DFT results

At the DFT (PBEsol) level, hcp Re shows a mean linear thermal expansion coefficient at 300 K of 5.494 10⁻⁶/K, a mean Grüneisen parameter at 300 K of 2.362, a heat capacity at constant pressure at 300 K of 24.82 J/(mol K) and an entropy at 298.15 K of 36.57 J/(mol K). Experimentally, Re (P63/mmc) has a linear thermal expansion coefficient of 6.63 10⁻⁶/K (hcp), a Grüneisen parameter of 2.44, a heat capacity of 25 J/(mol K) (298 K) and a standard entropy of 36.482 J/(mol K) (hcp, 298 K). According to DFT (PBEsol), alpha-CuInSe$_{2}$ has a mean linear thermal expansion coefficient at 300 K of 6.625 10⁻⁶/K, a mean Grüneisen parameter at 300 K of 0.760, a heat capacity at constant pressure at 300 K of 95.96 J/(mol K) and an entropy at 298.15 K of 158.72 J/(mol K). As measured, it has a linear thermal expansion coefficient of 8.11 10⁻⁶/K (chalcopyrite) and a standard entropy of 158.2 J/(mol K) (298.15 K, adiabatic calorimetry).